2H-WSe2 (P63/mmc)
functional: r2SCAN+D3(BJ)
lowest optical-branch frequency at the BZ center (negative for an imaginary mode): 22.45 cm^-1
mean phonon thermal conductivity κph at a temperature of 300 K: 40.27 W/(m K)
lattice thermal conductivity κ⊥ (normal to c) at 300 K: 58.88 W/(m K)
lattice thermal conductivity (κxx + κyy + κzz)/3 at 300 K with one isotope per element: 43.38 W/(m K)
experimental value: thermal conductivity 2.2 W/(m K) (along c, 295 K, time-domain thermoreflectance), thermal conductivity 40 W/(m K) (in the basal plane, 295 K, time-domain thermoreflectance)

Br8 In1 Na2 Pu1 (P2/m, #10)
functional: r2SCAN+U
electric field gradient Vzz at Na: 0.65 ×10²¹ V/m²
ηQ(Na): 0.24
absolute value of eQV_zz/h at the sodium nucleus: 1.64 MHz
highest zero-field quadrupole resonance frequency of the Na nuclei: 0.828 MHz
electric field gradient Vzz at In: -7.97 ×10²¹ V/m²
ηQ(In): 0.17

monoclinic Mo9O26 (P2/c, #13)
functional: DFT-r2SCAN
net magnetic moment μ: 0.00 μB/atom

SnP2O6 (C2/c)
functional: DFT-r2SCAN
Sn 5s orbital occupancy per atom: 1.8
mean energy of the filled tin 5s states measured from the valence band edge: -3.55 eV
Sn 5p orbital occupancy per atom: 0.8
mean energy of the filled tin 5p states measured from the valence band edge: -5.14 eV
P 3p orbital occupancy per atom: 1.1
mean energy of the filled phosphorus 3p states measured from the valence band edge: -6.98 eV

Au4 Ca3 Zn7 (C2/m, #12)
functional: DFT-r2SCAN
density of states at the Fermi level: 0.38 per eV per atom

Ge2 La6 Se3 Te1 (C2/m, #12)
functional: r2SCAN+rVV10
remark: metallic, and in good metals electrons carry most of the heat
Pugh's ratio B/G: 1.76
compressional wave velocity: 4.32 km/s
transverse sound velocity: 2.45 km/s
mean sound speed: 2.73 km/s
ΘD: 261 K
minimum lattice thermal conductivity: 0.53 W/(m K)

wurtzite aluminum nitride (P63mc, #186), Sc_Al–Mg_Al complex
functional: PBE0
(0/-) charge transition level above the VBM: 1.06 eV

Cd2 Te3 Zn1 (Cc, #9), H_i defect
functional: DD-RSH-CAM
(+/-) charge transition level above the VBM: 1.30 eV
(+/-) charge transition level below the CBM: 0.89 eV